Computed values

r2SCAN run on TaMoPt2 intermetallic (space group P4/mmm) finished: ⟨V_Bader⟩(Ta) = 12.7 Å3, ⟨V_Bader⟩(Mo) = 13.9 Å3, ⟨V_Bader⟩(Pt) = 17.9 Å3
HSE06+D3(BJ) run on C11H15CuCl2N2O2 (space group P1) finished: computed direct gap Eg,dir = 1.554 eV, harmonic average of the effective mass of holes over crystal directions = 3.556 m_0
PET-MAD-S 1.6 (machine-learned potential) run on BaSrMoWO8 (space group I-4m2) finished: mean atomic volume = 18.0 Å3/atom
r2SCAN run on NbCo5 intermetallic (space group Cmmm) finished: formation energy from the elements = 0.04 eV atom⁻¹
r2SCAN+rVV10 with HSE06 band edges run on 2H-tungsten disulphide (space group P6_3/mmc), fluorine interstitial defect finished: (−1/0) CTL above the VBM = 0.09 eV, (−1/0) CTL below the CBM = 1.48 eV
r2SCAN + SOC run on Cs2CeCl6 (dicesium cerium hexachloride) (space group P-3m1) finished: Seebeck coefficient S (undoped, DOS scattering, 900 K) = 1089 μV K⁻¹
HSE06 run on HgGa4As4Se (space group R3m) finished: computed minimum direct band gap = 0.99 eV, computed band-gap energy (incl. SOC) = 0.86 eV, computed Eg^dir (with SOC) = 0.86 eV
r2SCAN run on NaIrIO6 (space group P312) finished: electric field gradient Vzz at Na = -0.40 ×10²¹ V/m², (Vxx − Vyy)/Vzz at the Na site = 0.18, magnitude of CQ(Na) = 1.00 MHz, highest Na NQR frequency = 0.504 MHz, electric field gradient Vzz at I = 11.0 ×10²¹ V/m²
r2SCAN+rVV10 run on C20H12B2Br2 (space group P2_1/c) finished: electric field gradient Vzz at B = -3.51 ×10²¹ V/m², (Vxx − Vyy)/Vzz at the B site = 0.98, magnitude of CQ(B) = 3.44 MHz, highest B NQR frequency = 1.98 MHz, electric field gradient Vzz at Br = 39.7 ×10²¹ V/m², (Vxx − Vyy)/Vzz at the Br site = 0.48
rVV10 run on C20H12N4NiS8 (space group P-1), pressurized to 1 GPa finished: mean atomic volume = 11.7 Å3/atom [experiment: C20H12N4NiS8 (P-1) at ambient pressure: volume 13.13 Å³/atom (293 K, diffraction)]
r2SCAN+U run on AgCrO2F2 (space group P2_1/m), T = 300 K finished: lattice thermal conductivity along the a axis within a single 100 nm grain = 1.4 W/m·K, phonon thermal conductivity in the b direction inside one 100 nm grain = 2.7 W/m·K, c-axis κph within one 100 nm crystallite = 1.8 W/m·K
r2SCAN run on Zr3Rh2PdZn2Al (space group Amm2) finished: reflectance at a wavelength of 450 nm = 51 %, reflectance at a wavelength of 550 nm = 57 %, reflectance at a wavelength of 633 nm = 56 %, reflectance at a wavelength of 650 nm = 56 %
r2SCAN with HSE06 band edges run on Bi2Si3O9 (space group P6_3/m), oxygen monovacancy, 6h site at (0.06, 0.81, 0.25), under the most favorable growth conditions for the defect (remark: further charges may be stable) finished: formation energy (EF = Eg/2) = 3.43 eV
RPA@r2SCAN run on BaSnSO2 (space group P4/mmm) (remark: doubtful: the cell and its end members may not have kept one structure) finished: mixing enthalpy with respect to Pm-3m BaSnO3 and Pm-3m BaSnS3 = 205.2 meV atom⁻¹
HSE06 run on FeB-type TiSi (space group Pnma), +1% biaxial strain in the (001) plane finished: wavenumber of the lowest-lying optical phonon at the Brillouin zone centre (negative if imaginary) = 177.3 cm-1
r2SCAN run on ScNi3 intermetallic (space group Pm-3m) finished: magnetic polarization J = 0.15 T, electron spin polarisation at εF = -78 %